Simulation summary

At the GGA-PBEsol level, TlYS2 (space group R-3m) (remark: without LO-TO splitting) shows a highest zone-center phonon of 266 cm⁻¹. According to PBEsol, quasi-harmonic to first order, LaB2C2 (space group I4/mcm) has a mean linear thermal expansion at 300 K by PBEsol of 5.0 10⁻⁶/K, a mean linear thermal expansion from 300 to 1000 K by PBEsol of 6.4 10⁻⁶/K and a mean Grüneisen parameter at 300 K by PBEsol of 1.09. At the r²SCAN+D4 level, GaNH2 (space group P-3m1) shows a computed band gap of 3.64 eV. According to optB88-vdW, ordered Cd0.5Hg0.5S0.5Se0.5 (space group P3m1) has a lowest optical phonon at the zone centre (negative if imaginary) of 26.40 cm⁻¹. Experimentally, Pt5Al3 (Pbam) has a formation enthalpy of -704 kJ/mol (quoted from the de Boer and Pretorius compilations). According to r²SCAN, Pt5Al3 (space group Pbam) has a formation energy of -0.96 eV per atom. At the PW91 level, AgAl (space group P3m1) (remark: doubtful) shows a density of states within about 0.2 eV of the Fermi level of 0.305 states/eV per atom and a mean Fermi velocity of 7.281 10⁵ m/s. According to r²SCAN+D3, NH4BeF3 (space group P21/c) has a density of 1.91 g/cm³ and an energy above competing phases of -3 meV/atom. At the r²SCAN+rVV10 level, tetragonal TlInTe2 (space group I4/mcm) shows a lowest optical vibration at Γ of 22 cm⁻¹ and a highest vibration at Γ, with the longitudinal shift of 189 cm⁻¹. At the GGA-PBEsol level, Nb2CSi (space group P-6m2) (constrained to the W2CSi lattice) shows a resistivity times mean free path, ρλ (in the basal plane) of 12.67 10⁻¹⁶ Ω m² and a resistivity times mean free path, ρλ (along c) of 20.61 10⁻¹⁶ Ω m². At the r²SCAN+U level, MnFeF6 (space group P21/c) shows a formation energy of -2.68 eV per atom. According to HSE, BeSe (space group P63/mmc) has a formation energy of -0.39 eV per atom. At the GGA-PBEsol level, CaLa5In2 (space group I4/mmm) shows a magnetic moment of 0.00 μB per atom. At the GGA-PBEsol level, Ti (space group P6/mmm) (under +2.25% shear between [11-20] and [0001]) shows a mean distance to the nearest neighbour of 2.671 Å, a shortest distance from Ti to its first shell of neighbours of 2.607 Å and a longest distance from Ti to its first shell of neighbours of 2.983 Å. At the r²SCAN level, Zn(HCO2)(OH) (space group Cc) shows a static dielectric constant of 6.7. At the GGA-PBE level, BaPb2NiO6 (space group P-31m) shows a largest atomic moment of 1.51 μB, a magnetisation of 0.00 T and a lead of parallel spins over the best other order of -6 meV per magnetic atom. At the r²SCAN+U level, MnTiO4 (space group I41md) shows a volume of 9.9 Å³ per atom. According to r²SCAN+rVV10, Tl5InS3 (space group P3) has a magnetic moment of 0.00 μB per atom. At the GGA-PBE level, CeTa2B2N2 (space group R-3m) shows a density of 11.69 g/cm³, an energy above competing phases of 128 meV/atom, a cohesive energy of 7.26 eV/atom and a states at Fermi level of 0.53 per eV per atom. As measured, unstrained CaO (phase not stated) has an electron mass of 0.5 m_e (700 K, Hall mobility). At the r²SCAN level, lime (CaO) ((001) biaxial strain, ε = +1.2%) shows an electron effective mass of 0.57 electron masses. At the r²SCAN level, LiSc2BeC4 (space group Immm) shows a highest vibration at Γ, without the longitudinal shift of 1425 cm⁻¹, a lowest optical vibration of 207 cm⁻¹ and a root-mean-square frequency of the vibrations of 533 cm⁻¹. When unstrained MgGeN2 (Pna21) is measured, the density is 4.41 g/cm³ (X-ray density, X-ray powder diffraction). At the GGA-PBEsol level, MgGeN2 (space group R-3m) ((0001) biaxial strain, ε = +3%) shows a lattice constant a of 3.054 Å, a lattice constant c of 14.81 Å, a density of 5.201 g/cm³, a mean distance to the nearest neighbour of 2.117 Å, a shortest distance from Ge to its first shell of neighbours of 2.078 Å and a longest distance from Ge to its first shell of neighbours of 2.078 Å. At the r²SCAN, for the best-conducting or the mean polarisation level, In6PbTe2 (space group I4mm) shows an energy of the lowest plasmon for the best-conducting or the mean polarisation of 12.27 eV. According to r²SCAN, Li11Bi2I5 (space group R3m) has a volume of 28.6 Å³ per atom. At the GGA-PBE level, V_Ga^0 (next to 1 N and 3 P) in GaAlNP (space group P3m1) (biaxially strained by -1% in the (0001) plane (ordered-cell indices), supercell of 32 atoms) (remark: doubtful: the moment doesn't fit the electron count, so bands are partly filled on this k-mesh) shows a computed gap between filled and empty levels of 0.000 eV. When LuTaO4 (M'-type fergusonite, P2/a, P2/c) is measured, the electronic permittivity is 4.18 (ceramic, 300 K, infrared reflectivity fit). According to r²SCAN, M-type LuTaO4 (space group C2/c) has an electronic permittivity of 4.40, a lowest optical vibration at Γ of 103 cm⁻¹ and a highest vibration at Γ, with the longitudinal shift of 827 cm⁻¹. According to HSE06 with spin-orbit coupling, KLi3Bi2 (space group P63/mmc) has a band gap by HSE06 with spin-orbit coupling of 0.00 eV and a topological band gap by HSE06 of 0.00 eV. According to r²SCAN, of the electrons alone, at long wavelengths, Ca3B2C4N4 (space group C2/m) has a birefringence of 0.941 and a refractive index of 2.355. According to MACE-MPA-0 (machine-learned potential), rock-salt LaTe (space group Fm-3m) (-4.5% biaxial strain in the (111) plane) has a lowest optical phonon at the zone centre (negative if imaginary) of 134.5 cm⁻¹. According to r²SCAN, RbTlO2 (space group R-3m) has a formation energy of -1.10 eV per atom. According to B3LYP, a neutral Se vacancy in ZrSnS3Se (space group P3m1) (24-atom cell) (remark: doubtful: the moment doesn't fit the electron count, so bands are partly filled on this k-mesh) has a computed widest gap near the Fermi level of 0.982 eV, a computed gap between filled and empty levels of 0.000 eV, a net spin moment of the cell of 1 μB and a largest spin moment on one atom of 0.134 μB. According to a switching path, BiCdO3 (space group R3) has an ideal switching field of 24.5 MV/cm. According to r²SCAN, Mn3Cu3GeAs2 (space group P4/nmm) has a density of 7.19 g/cm³, a cohesive energy of 3.65 eV/atom and a states at Fermi level of 0.19 per eV per atom.